Computed values

crystal  space group  case  functional  remark  result  experimental value
tetragonal LuNbOs2  P4/mmm  -  DFT-r2SCAN  -  density of states at the Fermi level with spin-orbit coupling 0.18 per eV per atom; cohesive energy per atom with spin-orbit coupling (SOC) 6.92 eV/atom  -
CdAs2  I4122  -  r2SCAN+rVV10  -  volume 24.9 Å3/atom  -
CoTiO3F  Cc  -  r2SCAN+U  -  D_calc 4.57 g/cm³; decomposition energy ΔEd (compound minus competing phases) 83 meV atom⁻¹  -
orthorhombic Ni2RhTa  Amm2  -  DFT-r2SCAN  -  400–700 nm absorption cross section per volume of a sphere in water in the small-particle limit 7.9 μm²/μm³; 700–1350 nm absorption cross section per volume of a sphere in water in the small-particle limit 2.4 μm²/μm³  -
monoclinic CsS4SiY  P2_1  -  r2SCAN+rVV10 shifted to the HSE06 gap  -  n (λ = 589 nm, E nearly ⊥ ab) 2.17; nb(589 nm) 2.20; refractive index at 589 nm in a direction 8° from the a axis 2.24  -
monoclinic CsK2Np3S8  Pc  -  DFT-HSE06  -  calculated lowest direct bandgap 1.43 eV  -
AlGdO3 perovskite  Pnma  -  BEEF-vdW  -  elastic stiffness constant C33 351 GPa; elastic stiffness constant C44 132 GPa; elastic stiffness constant C66 146 GPa  -
B19 MoRh  -  spin-orbit: if heavy  anisotropic Eliashberg theory in r2SCAN  -  superconducting transition temperature from anisotropic Eliashberg theory in r2SCAN, including any correction for spin-orbit coupling 4.7 K  -
tetragonal Rh12Ti3V  P4/mmm  -  DFT-r2SCAN  -  average interband dielectric loss factor ε″ over the 800–2500 nm band 49  -
monoclinic AuBaGaSe3  C2/m  -  DFT-r2SCAN  -  formation energy -1.13 eV/atom  -
Ca5Au2Sn  I4/mcm  -  DFT-r2SCAN  -  ⟨V_Bader⟩(Ca) 16.8 Å^3; ⟨V_Bader⟩(Au) 42.5 Å^3; ⟨V_Bader⟩(Sn) 64.1 Å^3  -
monoclinic In2Se3  Cc  arsenic replacing selenium (As_Se), 4a site at (0.18, 0.08, 0.39)  r2SCAN+rVV10 with HSE06 band edges  -  zero-phonon line (ZPL) for electron capture at q = 0 1.13 eV; reorganization energy for electron capture by the q = 0 defect 0.20 eV; ⟨ħω⟩ (e⁻ capture, initial q = 0) 16 meV; Eem (radiative e⁻ capture, initial charge 0) 0.93 eV  -
monoclinic Ba3O6W  C2/m  -  DFT-r2SCAN  -  electronic part of the relative permittivity (εel) 4.20; ionic contribution to the dielectric constant 24.3; refractive index n 2.05; birefringence 0.012; sub-bandgap reflectance 0.118; αe 20.9 Å³ per formula unit  -
rhombohedral MgNi3  R-3m  -  DFT-r2SCAN  -  Ni 3d PDOS at EF (states/eV/Ni atom) 0.84  -
trigonal AlCaHSi(0001)  P3m1  -  DFT-r2SCAN  -  E_surf 0.78 J/m²  -
monoclinic AsMg3P  P2_1/m  -  r2SCAN+rVV10 shifted to the HSE06 gap  -  refractive index at 589 nm in a direction 33° from the a axis 2.77; refractive index n for 589 nm light polarised at 29° to the c axis 2.84; nb(589 nm) 2.84  -
rubidium selenide (111)/manganese(II) fluoride (101) junction  -  -  r2SCAN+rVV10 with HSE06 band edges  -  VBO (Rb2Se − MnF2) 1.07 eV; CBO (Rb2Se − MnF2) -1.12 eV  -
Sr2FeIr  R3m  -  r2SCAN+rVV10  -  mean atoms-in-molecules (AIM) charge on Sr 0.97 e; mean atoms-in-molecules (AIM) charge on Fe -0.08 e; mean atoms-in-molecules (AIM) charge on Ir -1.87 e  -
brannerite-type MnO6V2  C2/m  -  r2SCAN+U+rVV10  -  volume 11.1 Å3/atom  volume = 11.39 Å³/atom (diffraction)
MgPtZn2  Pnma  -  DFT-r2SCAN  -  unscreened intraband plasma energy 4.97 eV; smallest principal Drude plasma energy ħω_p 4.68 eV; lowest plasmon energy 12.42 eV; localized surface plasmon resonance quality factor −ε1/ε2 at 633 nm 0.61; solar absorptivity of the opaque material 33 %; luminous transmittance of a 10 nm thick film 26 %  -
trigonal CsI6PuY  P312  -  r2SCAN+U  -  yttrium site moment 0.05 Bohr magnetons; plutonium site moment 5.62 Bohr magnetons  -
pyrite-type MgSe2  Pa-3  interstitial H, in the growth that favours it most  r2SCAN with HSE06 band edges  further charges may be stable  charge-state +1 formation energy (EF at the VB maximum) 0.89 eV; charge-state 0 formation energy (EF at the VB maximum) 2.08 eV; charge-state -1 formation energy (EF at the VB maximum) 3.07 eV  -
KTlIn2Cl4  P2/m  on the lattice of RbTlIn2Cl4  DFT-HSE06  -  calculated lowest direct bandgap 2.871 eV  -
orthorhombic Ge2Ni4Sc3Si2  Immm  -  DFT-r2SCAN  -  calculated Eg 0.00 eV  -